First-principles data

When MnBO3 (P-1) is calculated with HSE06 hybrid DFT, the sizes of the largest moments within atomic spheres (Mn) is 4.17 μB.

When NaMnAlF₆ (P3̄1c) is calculated with r²SCAN+U, the net moment is 0.00 μB per atom.

We ran r2SCAN meta-GGA on half-Heusler MgPdSb (F-43m) and found that its shear modulus is 34 GPa and its Young's modulus is 90 GPa.

When CaTi2TeO8 (C2/m) is calculated with r2SCAN meta-GGA, the mean Bader basin volume (Ca) is 11.3 Å³, the mean Bader basin volume (Ti) is 7.6 Å³, the mean Bader basin volume (Te) is 8.3 Å³ and the mean Bader basin volume (O) is 13.8 Å³.

We ran r²SCAN+rVV10 on K₂In₃GaI₆ (C2/m) and found that its calculated least direct gap is 2.21 eV and its calculated band gap with spin-orbit coupling is 2.13 eV.

Experiment gives Ti3SiC2 (P63/mmc) a shear modulus of 133.6 GPa (298 K, ultrasonic sound velocity) and a Young's modulus of 333 GPa (ceramic). When titanium silicon carbide (P6₃/mmc) is calculated with r2SCAN meta-GGA, the shear modulus is 149 GPa and the Young's modulus is 356 GPa.

We ran r²SCAN with HSE06 band edges on V_O in rutile titanium dioxide (growth conditions giving the lowest defect formation energy) (remark: further charges may be stable) and found that its formation energy with Fermi level at valence band top (charge +2) is -4.43 eV and its formation energy with Fermi level at valence band top (charge +1) is -1.27 eV.

When palladium selenite (P2₁/m) (temp. 300 K) is calculated with r²SCAN+rVV10, the lattice thermal conductivity within one 100 nm grain (a) is 7.5 W/(m K), the lattice thermal conductivity within one 100 nm grain (b) is 7.5 W/(m K) and the lattice thermal conductivity within one 100 nm grain (c) is 2.2 W/(m K).